## GaTiOF5 in P1
r²SCAN results
modulus of rigidity: 45 GPa
E-modulus: 89 GPa

## Mo2Fe3B2 in Cmmm
r²SCAN results
intensity reflection coefficient at 450 nm: 52 %
intensity reflection coefficient at 550 nm: 55 %
intensity reflection coefficient at 633 nm: 56 %
intensity reflection coefficient at 650 nm: 57 %

## SnNb3S6 in P6322
r²SCAN results
modulus of rigidity: 44.1 GPa
E-modulus: 108 GPa
Poisson coefficient: 0.22
ρ: 4.60 g/cm³
incompressibility K: 61.0 GPa
universal elastic anisotropy index: 0.79
experimental value: SnNb3S6 (hexagonal, Sn-intercalated NbS2): density 4.707 g/cm³ (calculated from X-ray cell)

## LiSr2IO6 in Fm-3m
r²SCAN results
first-neighbor distance r(I–O): 1.87 Å
first-neighbor distance r(Li–O): 2.08 Å
first-neighbor distance r(Sr–O): 2.80 Å

## tetragonal ZrO2, cobalt interstitial (Co_i), in the growth limit that most favours this defect
r2SCAN with HSE06 band edges results
remark: further charges may be stable
defect formation energy of the +4 charge state for EF at the valence band edge: -7.42 eV
defect formation energy of the +3 charge state for EF at the valence band edge: -6.15 eV
defect formation energy of the +2 charge state for EF at the valence band edge: -3.56 eV
defect formation energy of the +1 charge state for EF at the valence band edge: -0.48 eV
defect formation energy of the 0 charge state for EF at the valence band edge: 4.43 eV
defect formation energy of the -1 charge state for EF at the valence band edge: 9.60 eV

## Fe3(PO4)2(OH)2 in P21/c
r2SCAN+U results
average volume per atom: 11 Å3/atom
experimental value: volume 10.50 Å³/atom (110 K, diffraction)

## YNi2P2 in I4/mmm, (001) face, half a plane of Y termination above P
r²SCAN results
outward displacement of the outermost Y atoms relative to the slab centre: -0.25 Å

## MnV5Cl12 in P-3m1
r2SCAN+U+rVV10 results
modulus of rigidity: 16 GPa
E-modulus: 40 GPa

## Ce3AgGeS7 in P63, T = 600 K
r²SCAN results
cubic-to-harmonic force ratio in percent at classical thermal displacements: 26
% of heat-carrying phonon scattering from 4ph processes: 13
100 × κC/(κP + κC): 24

## GaSi3C3N in Pm
r²SCAN results
Debye temperature (elastic): 991.8 K

## CuIn4SnS8 in R3m
r²SCAN results
largest phonon frequency in the Brillouin zone: 344 cm⁻¹
average phonon frequency ⟨ω⟩: 179 cm⁻¹
ΘD from the first moment of the phonon DOS: 344 K
widest phononic band gap: 8 cm⁻¹
zero-point energy (ZPE): 33.3 meV per atom
cv at 298 K: 0.361 kJ/(kg K)

## Zn4SSe2Te in P3m1
Stillinger-Weber (force field) results
polycrystalline shear modulus in the Voigt-Reuss-Hill approximation: 34.45 GPa
E_VRH: 91.01 GPa
elastic stiffness coefficient c11: 151.0 GPa
elastic stiffness coefficient c12: 72.43 GPa
elastic stiffness coefficient c13: 52.35 GPa
elastic stiffness coefficient c33: 117.3 GPa